Simulation summary

At the DFT (r2SCAN) level, TiPt (No. 63) shows a net magnetic moment of 0.00 μB per atom. According to DFT (r2SCAN), TaW3 (No. 221) (on the lattice of TaCo3) has a lowest optical phonon at the zone centre (negative if imaginary) of 205.6 cm⁻¹. According to r2SCAN+rVV10, CsAu3Se2 (P-3m1) has a density of 8.33 g/cm³, an energy above competing phases of -1 meV/atom and a cohesive energy of 3.41 eV/atom. At the DFT (r2SCAN) level, SmMg3Rh2Hg2 (P4/mmm) shows a density of 9.08 g/cm³ and a states at Fermi level of 0.35 per eV per atom. At the r2SCAN+rVV10 level, Ta3Ni5Ga6 (P3m1) (no spin) shows a density of 10.12 g/cm³, a cohesive energy of 5.20 eV/atom and a states at Fermi level of 0.145 per eV per atom. According to DFT (r2SCAN), SrCu4Se4 (No. 166) has a density of 5.49 g/cm³, an energy above competing phases of 102 meV/atom, a cohesive energy of 3.63 eV/atom and a states at Fermi level of 0.60 per eV per atom. Experiment gives AgTaO3 (perovskite type) a density of 9.244 g/cm³ (X-ray cell volume). According to DFT (r2SCAN), AgTaO3 (No. 167) has a density of 9.23 g/cm³, an energy above competing phases of -1 meV/atom and a cohesive energy of 6.10 eV/atom. In experiments on GaP (F-43m), the electron mass is 0.25 m_e (n-type, cyclotron mass, B along [100], pulsed-field cyclotron resonance). According to DFT-PBEsol, GaP has a mean electron effective mass of 0.30 electron masses. According to r2SCAN+rVV10, ScGaAlN3 (P3m1) has a mean electron effective mass of 0.50 electron masses. At the DFT-PBEsol level, Ca2AsI (No. 166) shows a static dielectric constant of 12.7. According to HSE06 with spin-orbit coupling, AgGa2SbTe2 (No. 36) has a band gap with spin-orbit coupling in HSE06 of 0.60 eV, a spin splitting at the valence edge in HSE06 of 0.000 meV, a Rashba coefficient of the valence edge in HSE06 of 0.20 eV Å, a share of the valence edge's spins on one axis in HSE06 of 92 %, an overall share of the valence edge's spins on one axis in HSE06 of 88 % and a spin splitting at the conduction edge in HSE06 of 0.000 meV. According to DFT-PBEsol, ScH2 (No. 225) (on the lattice of TiH2) has an electron-phonon coupling constant λ of 0.234 and an electrons' mean free path at 300 K of 23.77 nm. According to hybrid DFT (HSE06), Cs2TiS3 (No. 63) has a theoretical band gap of 2.27 eV. As measured, AuI (P42/ncm) has a formation enthalpy of 0 eV/atom (powder, 298.15 K, evaluated thermochemical table). At the DFT (r2SCAN) level, AuI (No. 187) shows a formation energy of 0.13 eV per atom. According to PET-OMat-S (machine-learned potential), a (10-10)-oriented Hf3CN2 surface (No. 164) (11.2 Å film) has a surface energy of 2.52 J/m². According to DFT (r2SCAN), Li2MgSi (No. 166) has a density of 1.71 g/cm³, a cohesive energy of 2.64 eV/atom and a states at Fermi level of 0.057 per eV per atom.